Simulation summary

crystal; symmetry; system; theory; remark; result; experiment
GdLu₇Mo₁₂O₄₈; P1; -; DFT-r2SCAN; -; "density 4.99 g/cm³; energy above competing phases 12 meV/atom; cohesive energy 6.20 eV/atom"; -
CuZn₂AlS₄; I4̄2m; Mg substitutional on Al; r²SCAN with HSE06 band edges; further charges may be stable; "zero phonon line (electron capture at charge 0) 2.56 eV; relaxation energy (electron capture at charge 0) 0.14 eV; emission peak if radiative (electron capture at charge 0) 2.42 eV; emission width at 300 K (electron capture at charge 0) 0.20 eV"; -
ZrPtGe; F4̄3m; -; DFT-r2SCAN; -; "bulk over shear modulus 2.36; longitudinal sound speed 4.92 km/s; transverse sound speed 2.56 km/s; mean sound speed 2.87 km/s; Debye temperature 317 K; minimum lattice thermal conductivity 0.77 W/(m K)"; -
KAlO₂ (potassium aluminate); C2; -; DFT-PBEsol; -; "lowest optical phonon at the zone centre (negative if imaginary) 55.70 cm⁻¹; mean electronic relative permittivity 2.279; long-wavelength refractive index (mean over directions) 1.510"; KAlO2 (cubic, Fd-3m): refractive index 1.603 (single crystal, at 589 nm)
Ru₂Pt₃; R3̄m; +0.8% biaxial strain in the (0001) plane; PET-OMat-S (machine-learned potential); -; lowest optical phonon at the zone centre (negative if imaginary) 51.72 cm⁻¹; -
orthorhombic LaInO3; Pnma; -; DFT-r2SCAN; -; "lattice thermal conductivity along a at 300 K by the Boltzmann equation in r2SCAN 3.92 W/(m K); lattice thermal conductivity along b at 300 K by the Boltzmann equation in r2SCAN 3.90 W/(m K); lattice thermal conductivity along c at 300 K by the Boltzmann equation in r2SCAN 3.99 W/(m K); free path beyond which half of the heat is carried at 300 K by the Boltzmann equation in r2SCAN 41.0 nm; mean lattice thermal conductivity with one isotope of each element at 300 K by the Boltzmann equation in r2SCAN 3.95 W/(m K); share of the heat-carrying phonons' scattering that is by four-phonon collisions at 300 K by the Boltzmann equation in r2SCAN 11.8 %"; -
Li₃TaO₄ (lithium orthotantalate); Pnma; -; DFT-r2SCAN; -; calculated band gap 5.71 eV; Li3TaO4 (alloy, Fm-3m): band gap 4.65 eV
Mg₆Ir₂Au; P3̄m1; -; DFT-r2SCAN; -; states at Fermi level with spin-orbit coupling 0.39 per eV per atom; -
PbZr₀.₅Ti₀.₅O₃/LaGa₀.₅In₀.₅O₃, (001) orientation, at the in-plane lattice constant of PrScO₃; -; -; a dielectric-dependent hybrid with spin–orbit coupling; -; "hole barrier from the first layer into the second 1.077 eV; calculated first layer's gap 3.159 eV; calculated second layer's gap 5.270 eV"; -
Rb₄Ce₃ScS₈; R3̄m; -; r²SCAN+rVV10; -; net magnetic moment 0.00 μB/atom; -
K₂CaI₂Br₂; Immm; -; r²SCAN+rVV10; -; calculated band gap 3.57 eV; -
YAu₂ZnGa₂; P3̄m1; -; DFT-r2SCAN; -; "reflectance (450 nm) 46 %; reflectance (550 nm) 53 %; reflectance (633 nm) 59 %; reflectance (650 nm) 61 %"; -
ordered Cd₀.₅Zn₀.₅Se₀.₅S₀.₅; R3m; -; DFT-r2SCAN; -; isochoric specific heat at 298 K 0.325 J/(g K); -
CaMn₄Ga₈; I4/mmm; -; DFT-r2SCAN; metallic, and in good metals electrons carry most of the heat; "bulk over shear modulus 1.49; longitudinal sound speed 4.51 km/s; transverse sound speed 2.69 km/s; mean sound speed 2.98 km/s; Debye temperature 350 K; minimum lattice thermal conductivity 0.86 W/(m K)"; -
LiH₂PO₃ (lithium dihydrogen phosphite); Pna2₁; at 300 K; DFT-r2SCAN; -; frequency below which heat is carried in 100 nm grains (90%) 192 cm-1; -
Ruddlesden–Popper Sr₃V₂O₇; -; -; r²SCAN+U; -; density 5.24 g/cm³; -
Ta₆Nb₂CN₃; P2/m; -; MS1; -; density of states within about 0.4 eV of the Fermi level 0.392 states/eV per atom; -
Mo2As3P; Cm; -; DFT-r2SCAN; -; "mean Bader basin volume (Mo) 13.9 Å³; mean Bader basin volume (As) 17.8 Å³; mean Bader basin volume (P) 16.8 Å³"; -
Nd₃SbO₇; Cmcm; -; r²SCAN shifted to the HSE06 gap; 4f levels left out; "onset of direct absorption at 1 per μm 5.00 eV; calculated onset above band gap 0.55 eV; onset of direct absorption at 10 per μm 5.71 eV; direct absorption at 589 nm 0.00 per μm; efficiency of an ideal solar cell 0.5 μm thick by direct absorption 0.0 %"; -
Y₃RuRh₂; Cmmm; -; DFT-r2SCAN; -; "elastic constant (C44) 40.1 GPa; elastic constant (C55) 40.1 GPa; elastic constant (C66) 59.8 GPa"; -
NaSrPt₆B₂; P6/mmm; -; DFT-r2SCAN; -; "permittivity at 633 nm (ε1) -6.3; permittivity at 633 nm (ε2) 20"; -
AgGa₂O₂(PO₄); C2/c; -; DFT-r2SCAN; -; "gap slope with pressure 10.4 meV/GPa; calculated gap slope with log volume -1.03 eV; calculated least direct gap slope with log volume -0.35 eV; hydrostatic bulk modulus 98.6 GPa"; -
Li₂Mg₂Hg₃Al₂S₉; Cm; P substitutional on S; r²SCAN+rVV10, against HSE06's band edges; -; "defect's donor level, below the conduction-band bottom 2.08 eV; defect's acceptor level, above the valence-band top 0.88 eV; defect's deepest level, from the nearer band edge 0.88 eV; peak energy of the acceptor's emission 1.52 eV; defect's classical barrier to capture 1.49 eV"; -
Ti5MoNi4; P4/mmm; -; DFT-r2SCAN; -; net magnetic moment 0.00 μB/atom; -
Cs₂SiH₆; P3̄m1; neutral native Cs interstitial, 54-atom cell; DFT-HSE06; -; "calculated widest gap near the Fermi level 2.945 eV; calculated gap between filled and empty levels 0.000 eV"; -
TiTaGeC; P6₃mc; -; DFT-r2SCAN; -; "reflectance (450 nm) 45 %; reflectance (550 nm) 46 %; reflectance (633 nm) 49 %; reflectance (650 nm) 50 %"; -
Rb₂Ba(SeO₃)₂; R3̄m; -; r²SCAN+rVV10; -; "quadrupole coupling size (O) 8.05 MHz; highest NQR line (O) 2.41 MHz"; -
diaspore-type scandium oxyhydroxide; -; (100) facet; r²SCAN+rVV10; -; surface energy 1.00 J/m2; -
CaAlAtO6; P-31c; -; r²SCAN shifted to the HSE06 gap; -; "refractive index at long wavelengths 1.97; electronic permittivity 3.87; refractive index at 589 nm 2.05; birefringence at long wavelengths 0.155; birefringence at 589 nm 0.189; Abbe number 14"; -
ZnMnF4; C2/c; -; r²SCAN+U; -; "largest spin moment within a sphere 4.26 μB; mean spin splitting in the top 1 eV of filled states 0.076 eV; mean spin splitting in the bottom 1 eV of empty states 0.019 eV; best other order less best altermagnet -0.1 meV per magnetic atom"; -
double perovskite strontium magnesium molybdate; I4/m; at 300 K; DFT-r2SCAN; -; "cubic forces at classical thermal displacements percent of harmonic 15; four phonon percent of heat carrying phonons scattering 18; tunnelling percent of conductivity 19"; -
RbMg3CdSb3; Pmm2; -; r²SCAN+rVV10; -; "energy above hull 0.0 meV/atom; cohesive energy 2.52 eV/atom; density 4.30 g/cm³; formation energy with spin-orbit coupling -0.520 eV/atom"; -